Computed values

SnNiPt₅Si₂ in I-4m2 | PBEsol+DMFT | γ: 7.164 mJ/(mol K²)
(11-20)-oriented VHf₂CN₂ surface in P3m1, t_film = 4.7 Å | PBEsol+DMFT | γ: 7.518 mJ/(mol K²)
Cu₅NiPt₄ in P4/mmm, +2% biaxial strain parallel to (001) | PBEsol+DMFT | γ: 26.99 mJ/(mol K²)
NiLaMgSi₂ in I-4m2 | PBEsol+DMFT | γ: 3.700 mJ/(mol K²)
VPt3 in Pm-3m, +3% uniaxial strain along [001], other dimensions held | PBEsol+DMFT | γ: 46.32 mJ/(mol K²)
Rh₄MoAl₅ in P4/mmm, with the lattice vectors of Ti₅MoRh₄ | PBEsol+DMFT | γ: 22.97 mJ/(mol K²)
B20 NiSi, uniaxial strain ε = -2.4% along [001] | PBEsol+DMFT | γ: 1.236 mJ/(mol K²); vs experiment: unstrained NiSi (Pnma): Sommerfeld coefficient = 1.73 mJ/(mol K²)
Al₄Pt₂Ti in R-3m | PBEsol+DMFT | γ: 21.749 mJ/(mol K²)
Nb₃Hf₃N₄O₆ in Amm2 | PBEsol+DMFT | γ: 8.93 mJ/(mol K²)
PtAl₃Mo₄ in Fmm2 | PBEsol+DMFT | γ: 12.600 mJ/(mol K²)
Cu₂AgNi in R3m | PBEsol+DMFT | γ: 9.388 mJ/(mol K²)
RhLa₂Ca₂ in P4/mmm | PBEsol+DMFT | γ: 10.310 mJ/(mol K²)
Ni₄PtCo₂ in Imm2 | PBEsol+DMFT | γ: 133.42 mJ/(mol K²)
(110)-oriented zircon-type CrNdO₄ surface, t_film = 5.1 Å | PBEsol+DMFT | γ: 35.742 mJ/(mol K²)
rock salt TiC in Fm-3m, uniaxial strain ε = +0.75% along [001] | PBEsol+DMFT | γ: 0.672 mJ/(mol K²); vs experiment: unstrained TiC (B1 (NaCl type), Fm-3m): Sommerfeld coefficient = 0.51 mJ/(mol K²)
ScNbGe in I4/mmm | PBEsol+DMFT | γ: 9.636 mJ/(mol K²)
(0001)-oriented Co₉NbTa₂ surface in R-3m, t_film = 6.2 Å | PBEsol+DMFT | γ: 90.62 mJ/(mol K²)
Mo₂Ta in Fd-3m | PBEsol+DMFT | γ: 8.979 mJ/(mol K²)
Ti2VSi2Ge in Cmmm, (100) surface, 10.6 Å film | PBEsol+DMFT | γ: 12.726 mJ/(mol K²)
(010)-oriented RhLaSi₂ surface in P2₁/m, t_film = 8.2 Å | PBEsol+DMFT | γ: 5.732 mJ/(mol K²)
(11-20)-oriented Cr₂Ti₂CN₃ surface in R-3m, t_film = 7.4 Å | PBEsol+DMFT | γ: 16.016 mJ/(mol K²)
RhScBaO₆ in P-31c, -3% biaxial strain parallel to (0001), zero out-of-plane strain | PBEsol+DMFT | γ: 18.585 mJ/(mol K²)
Sc3HfCo4 in Pmmm, +1.5% biaxial strain in the (001) plane, other dimensions held | PBEsol+DMFT | γ: 24.688 mJ/(mol K²)
NiPd3Zn4As4 in P-43m | PBEsol+DMFT | γ: 11.23 mJ/(mol K²)